Simulation summary

[GGA-PBEsol] TaTcIrAl [P4_2/mmc]: volume per atom = 15 Å³/atom
[LAK] SrPd2P2 [P4/mmm]: volume per atom = 19 Å³/atom; vs expt.: SrPd2P2 (I4/mmm): volume 17.48 Å³/atom (diffraction)
[r²SCAN] Y4In2O [I4/mmm]: volume per atom = 25 Å³/atom
[r²SCAN] Au2LiPO4 [I-4]: volume per atom = 12 Å³/atom
[r²SCAN] KAg9Al2 [I4_1/amd]: volume per atom = 19 Å³/atom
[GGA-PBEsol] TaSi [I4_1/amd]: volume per atom = 15 Å³/atom
[GGA-PBEsol] Mg3Be2Se3Te2 [R3m], at 4 GPa: volume per atom = 19 Å³/atom
[r²SCAN] NbVGeC [P-3m1]: volume per atom = 13 Å³/atom
[HSE06] MgCdZn2TeSe3 [Pm]: volume per atom = 27 Å³/atom
[r²SCAN+U] V2O4(OH) [C2/m]: volume per atom = 12 Å³/atom
[r²SCAN] Hf2Nb9Tc [Pmma]: volume per atom = 18 Å³/atom
[r²SCAN] SrLaAuS3 [Cmcm]: volume per atom = 25 Å³/atom
[r²SCAN+U] MgNi2F6 [P-31m]: volume per atom = 11 Å³/atom
[GAM] CaPdAl2Ge [I4mm]: volume per atom = 19 Å³/atom
[r²SCAN] Sm3DyN4 [Pm-3m]: volume per atom = 16 Å³/atom
[HSE03] Ba2Sr4N3H3 [C2/m]: volume per atom = 21 Å³/atom
[rev-vdW-DF2] PrNdSb2 [R-3m]: volume per atom = 32 Å³/atom
[PET-OMAD-S (machine-learned potential)] Y2WMoGe2C [Cm], uniaxially strained by +1.5% along [001]: volume per atom = 18 Å³/atom
[r²SCAN] CaCu2BS4 [I-42m]: volume per atom = 17 Å³/atom
[r²SCAN+U+rVV10] α-MnMoO4 [C2/m]: volume per atom = 14 Å³/atom; vs expt.: volume 14.23 Å³/atom (diffraction)
[HISS+SOC] InAl2GaAs2Sb2 [Pm], +0.75% biaxial strain in the (010) plane: volume per atom = 27 Å³/atom
[r²SCAN] Sc2Ta3Ge4 [P2_1/c]: volume per atom = 17 Å³/atom
[r²SCAN+rVV10] C5H3Ag2N2O5V [P-1]: volume per atom = 11 Å³/atom
[r²SCAN] KClF [I4/mmm]: volume per atom = 22 Å³/atom